Computed values

formula & space group & case & theory & result & experimental value \\
\hline
orthorhombic Be$_{4}$CoSc & Cmmm & - & r2SCAN & theoretical density 3.61 g cm⁻³; atomization energy per atom 4.20 eV atom⁻¹; total density of states (TDOS) at E$_{F}$ 0.35 per eV per atom & - \\
orthorhombic MoW$_{2}$Ta & Pmmm & - & PBE & softest optical mode frequency at q = 0 (negative if unstable) 138.9 1/cm & - \\
Cu3Au-type InPt$_{3}$ & - & -0.5% biaxial strain in the (001) plane & PBE & DOS near E$_{F}$ (about ±0.2 eV) 0.732 states/eV per atom; mean Fermi speed 4.010 10⁵ m/s & - \\
rhombohedral LuCa$_{2}$SbO$_{6}$ & R3 & - & r²SCANh & heat of formation -2.94 eV atom⁻¹ & - \\
hexagonal Fe$_{3}$VTa$_{2}$ & P6$_{3}$/mmc & - & r2SCAN & theoretical density 11.70 g cm⁻³; energy above the lowest-energy combination of other phases -28 meV per atom; atomization energy per atom 5.90 eV atom⁻¹; total density of states (TDOS) at E$_{F}$ 0.57 per eV per atom & - \\
trigonal Ga$_{2}$SeS & P3m1 & sheet, 1 layer & PET-OMAD-S+D3(BJ) (machine-learned potential) & cleavage energy E$_{cl}$ 0.47 J m-2 & - \\
monoclinic LiAsSe$_{2}$ & Cc & - & r²SCAN+rVV10 & theoretical density 4.54 g cm⁻³; energy above the lowest-energy combination of other phases -22 meV per atom; atomization energy per atom 3.16 eV atom⁻¹ & - \\
ScAlSe3 & C2/m & - & r2SCAN & high-frequency dielectric constant 6.32 & - \\
KSn2Cl5 & I4/mcm & - & r²SCAN+rVV10 & calculated VBM–CBM gap 3.19 eV & - \\
tetragonal Sn$_{2}$In$_{2}$K & I4/mmm & - & r2SCAN & solar absorptance of a flat surface 43 %; localized surface plasmon resonance quality factor −ε$_{1}$/ε$_{2}$ at 555 nm 0.18; 555 nm reflectivity 63 %; visible light transmission (VLT) at 10 nm film thickness 18 %; reflectance difference between polarizations at 555 nm 10 points; E$_{p}$,mid/E$_{p}$,max of the three principal plasma energies 1 & - \\
tetragonal AuCsCl$_{3}$ perovskite & - & - & HSE06 & calculated lowest direct bandgap 1.03 eV & - \\
monoclinic Fe$_{3}$F$_{8}$·2H$_{2}$O & C2/m & - & r²SCAN+U & volume 10.9 A^3/atom & volume 11.03 Å³/atom (diffraction) \\
wurtzite ZnTe & P63mc & - & PET-OMAD-S (machine-learned potential) & Hill shear modulus 23.25 GPa; aggregate Young's modulus Y (VRH) 60.09 GPa; stiffness matrix element C11 81.64 GPa; stiffness matrix element C12 36.80 GPa; stiffness matrix element C13 25.94 GPa; stiffness matrix element C33 93.84 GPa & ZnTe (F-43m): shear modulus 23.5 GPa, Young's modulus 61.3 GPa (bulk sample, nanoindentation) \\
rutile-type FeF$_{2}$ & - & start: r²SCAN & spin-polarised G₀W₀@r²SCAN & energy separation from the CBM up to the lowest empty d state in one-shot GW on r2SCAN 0.79 eV & - \\
HfSiO4 & P6422 & - & PBE & magnetic moment per atom 0.00 μ_B/atom & - \\
antifluorite Li2S & Fm-3m & +1.2% biaxial strain in the (111) plane & PBEsol & conduction-band effective mass 0.40 m_e & - \\